DFT results

Q: What does HSE06 give for cubic TlHgKTe (space group F-43m)?
A: The calculated band gap is 1.7 eV.

Q: What does r2SCAN+rVV10 give for pyrochlore yttrium dititanate?
A: The calculated band gap is 3.3 eV.

Task: estimate the HSE06 result for C-type lutetium oxide.
Answer: calculated band gap 5.4 eV
Measurements on it find a band gap of 5.79 eV (optical spectra).

Q: What does HSE06 give for monoclinic AlNa3AsP (space group C2/m)?
A: The calculated band gap is 1.9 eV.

Task: estimate the r2SCAN result for tetragonal Fe5MnMo2B2 (space group P4/mbm).
Answer: calculated band gap 0.0 eV

Q: What does PBE0 give for orthorhombic ZrCuRbS3 (space group Cmcm) (geometry optimized with r2SCAN)?
A: The calculated band gap is 2.2 eV.
In experiments on it, the band gap is 1.44 eV (diffuse reflectance).

Q: What does HSE06 give for monoclinic PuPbBr6 (space group C2/m)?
A: The calculated band gap is 1.4 eV.

Q: What does HSE06 give for CuAu-ordered AlGaN2 (space group P-4m2) (under 5 GPa)?
A: The calculated band gap is 4.4 eV.

Task: estimate the HSE06 result for triclinic Gd2B4O9 (space group P-1).
Answer: calculated band gap 7.2 eV

Q: What does HSEsol give for tetragonal In4AgCuNi6 (space group I4/mmm) (in the unit cell of Ni6CuAgAl4)?
A: The calculated band gap is 0.0 eV.

Q: What does mBJ give for indium antimonide-I?
A: The calculated band gap is 0.3 eV.
When it is measured, the band gap is 0.18 eV (cubic, 300 K).

Q: What does HSE06 give for LiCa3Mg5P5S (space group P3m1)?
A: The calculated band gap is 2.0 eV.

Task: estimate the PBE0 result for monoclinic Mn3Sm2Sb4S12 (space group C2/m) (remark: 4f levels left out).
Answer: calculated band gap 2.5 eV
In the lab, it shows an optical gap of 1.5 eV.

Task: estimate the r2SCAN+rVV10 result for monoclinic Sn2Tl2Se3 (space group C2/m).
Answer: calculated band gap 0.0 eV

Task: estimate the AM05 result for monoclinic Ti3SrO7 (space group P21/m) (under uniaxial strain of +1% in the [100] direction).
Answer: calculated band gap 2.5 eV

Task: estimate the HSE06 result for monoclinic Al5Ga3O12 (space group Cm).
Answer: calculated band gap 5.6 eV

Task: estimate the HSE06 result for monoclinic CsSbO2 (space group C2/c).
Answer: calculated band gap 3.5 eV

Task: estimate the HSE06 result for trigonal MnBiNaCl6 (space group P-31c).
Answer: calculated band gap 4.7 eV

Q: What does r2SCAN+U give for cubic VCaRb2F6 (space group Fm-3m)?
A: The calculated band gap is 2.7 eV.

Task: estimate the HSE06 result for monoclinic VNa2KF6 (space group P21/c).
Answer: calculated band gap 3.7 eV

Task: estimate the rev-vdW-DF2 result for Cu3SbSe3 (space group Pnma).
Answer: calculated band gap 0.5 eV
When Cu3SbSe3 (Pnma) is measured, the optical gap is 0.95 eV (roughly, from a Tauc plot for an indirect gap, at room temperature, by optical absorption, on a powder).

Q: What does HSE06 give for hexagonal RbV3O12Se2 (space group P63)?
A: The calculated band gap is 4.0 eV.

Q: What does HSE06 give for trigonal Cd5PbS6 (space group P3m1)?
A: The calculated band gap is 2.1 eV.

Task: estimate the r2SCAN result for tetragonal TlTcZr2 (space group P4/mmm).
Answer: calculated band gap 0.0 eV